DFT results

At the r²SCAN level, cuprite Cu2O (uniaxial [001] strain of +1%) shows an average volume per atom of 12.9 Å³/atom. In experiments on unstrained Cu2O (Pn-3m), the volume is 12.96 Å³/atom (diffraction).
At the PBE force theorem level, KLaTc2O6 (Pmma) (transition: Néel) shows a paramagnetic Curie temperature θ_p (force theorem) of -726 K, a force-theorem magnon bandwidth of 348 meV and a magnon speed v_m (force theorem) of 91.2 km s⁻¹.
At the LDA level, O6Pb2TiZr (Fm-3m, #225) (at 2.5 GPa) shows a calculated bandgap energy of 2.29 eV.
At the r²SCAN level, La2Cd2(CN2)5 (C2/m) shows a calculated bandgap energy of 2.80 eV.
At the HSE (25% exact exchange, 33% in cubic BN) defect energies in mass action level, BAs–BP alloy (10% BP) doped with Be to 10^19.78 cm⁻³, grown at 900 °C, anion share 0.25 and a hydrogen partial pressure of 10^−3 bar, with a post-growth anneal at 575 °C shows a log10 hole carrier concentration (cm-3) of 19.78, a log₁₀(solubility/cm⁻³) of 19.00 and a supersaturation (μ − μ_sat) of 0.375 eV.
According to r²SCAN, MnNiRuSb (F-43m, #216) has an average volume per atom of 14.6 Å³/atom.
According to Boltzmann equation in r²SCAN, BaHf(BO3)2 (R-3) (temperature: 300) has a r2SCAN direction-averaged lattice thermal conductivity κ_L at 300 K of 2.15 W/(m·K).
At the PET-OMAD-S (machine-learned potential) level, OsSi (Pm-3m) (remark: without LO-TO splitting) shows an ω_max(Γ) of 257 cm^-1.
At the PBEsol level, RuSi2W (Fm-3m, #225) shows a calculated bandgap energy of 0.00 eV.
According to PW91, wurtzite BeO (P63mc) has a hole effective mass (harmonic mean over directions) of 1.050 m_0.
At the GW (G0W0 from PBEsol) level, zinc-blende CdSe (at 3 GPa) shows a calculated bandgap energy of 1.34 eV. Experiment gives CdSe (sphalerite, F-43m) at ambient pressure a band gap of 1.7 eV (300 K, direct).
At the CHGNet 0.3.0 (machine-learned potential) level, zinc-blende SiGe (F-43m) (-1.5% biaxial strain in the (001) plane, other dimensions held) shows a total energy per atom referenced to zero strain of 3.156 meV/atom and an avg. in-plane stress (+ = tension) of -1.777 GPa.
At the r²SCAN level, Ge2LaOs2 (I4/mmm, #139) shows a net spin moment of 0.00 μB/atom.
At the r²SCAN+U level, Zn2FeO3 (Cmc21) shows an E_f of -1.59 eV per atom.
At the r²SCAN+D3(BJ) level, a sheet of TaSTe (R3m) (1 layer) shows a cleavage energy of 0.46 J/m2.
According to r²SCAN+rVV10, InSnTe (R-3m, #166) has a crystallographic density D_x of 5.58 g/cm3, a signed distance to the hull of all other phases (positive above) of 16 meV/atom and a cohesive energy per atom of 3.15 eV per atom.